tetragonal V4Co5As5 [I-4] by r2SCAN meta-GGA (remark: without LO-TO splitting) => highest-frequency Γ mode without LO–TO splitting 340 cm-1
trigonal CaMg2AsP [P3m1], superlattice with 3/3 periodicity by GLLB-SC => theoretical energy band gap 2.73 eV
rhombohedral La2MoWN6 [R3], same cell size and shape as Lu2MoWN6 by DFT (PBEsol) => effective mass of electrons 0.60 mₑ
UNi2B2C [I4/mmm], +1.5% uniaxial strain along [110] by BEEF-vdW => net spin moment 0.00 μB per atom
monoclinic AgNb(PO4)2 [C2/m] by r2SCAN meta-GGA => dE_g/dP -207 meV/GPa, theoretical band gap volume deformation potential 2.44 eV, theoretical rate of change of the minimum vertical gap with the natural logarithm of volume 2.23 eV, bulk modulus 11.8 GPa
tetragonal ZrGeTe [P4/nmm] by r2SCAN meta-GGA (remark: metallic, and in good metals electrons carry most of the heat) => Wiedemann–Franz electronic thermal conductivity at 300 K 38 W/mK, Pugh's ratio B/G 1.15, speed of sound (longitudinal) 3.54 km s⁻¹, transverse wave speed c_T 2.24 km s⁻¹, mean sound speed 2.47 km s⁻¹, Debye temperature 255 K, κ_L,min 0.54 W/mK
rhombohedral K3Pd3As2 [R-3m] by r2SCAN+rVV10 => volume per atom 24.1 Å3/atom
orthorhombic AcI2Cl [Cmcm] by r2SCAN+rVV10 => volume per atom 38.9 Å3/atom
Ba2TiSe3S [Immm] by r2SCAN+rVV10 => solar absorptivity of the opaque material 66 %, light transmittance τ_v of a 10 nm layer 44 %, width of the hyperbolic region 0.00 eV, mean imaginary part of the interband dielectric function from 800 to 2500 nm 4.1
tetragonal CaOsPtSi2 [I-4m2] by MACE-MPA-0 (machine-learned potential) (remark: without LO-TO splitting) => highest-frequency Γ mode without LO–TO splitting 375 cm-1
tetragonal LaAu5Ga2Sn [P4/mmm] by r2SCAN meta-GGA => 5d-projected local density of states at the Fermi level per eV per lanthanum atom 0.76, 4f-projected local density of states at the Fermi level per eV per lanthanum atom 0.099, 5d-projected local density of states at the Fermi level per eV per gold atom 0.10, 4s-projected local density of states at the Fermi level per eV per gallium atom 0.057, 4p-projected local density of states at the Fermi level per eV per gallium atom 0.34, 5s-projected local density of states at the Fermi level per eV per tin atom 0.11
hexagonal RaSr2In6O12 [P-6] by r2SCAN+SOC => magnitude of the valence-band spin splitting 5 meV, spin splitting of the conduction band 0.00 meV
orthorhombic Cd5S2Se3 [Imm2] by HSE06 hybrid DFT => theoretical energy band gap 1.63 eV
hexagonal CsSrSb [P63/mmc] by DFT (PBEsol) (remark: doubtful) => total (electronic + ionic) dielectric constant 22.2
rhombohedral Y8NTe3S3 [R-3m] by r2SCAN+rVV10 => average net Bader charge per Y atom 1.58 e, average net Bader charge per N atom -2.16 e, average net Bader charge per Te atom -1.56 e, average net Bader charge per S atom -1.92 e
rhombohedral TaB2 [R-3m] by DFT (PBEsol) => bulk elastic modulus 267 GPa [measured: TaB2 (AlB2-type hexagonal, P6/mmm): bulk modulus = 336.3 GPa (powder, equation of state from high-pressure X-ray diffraction)]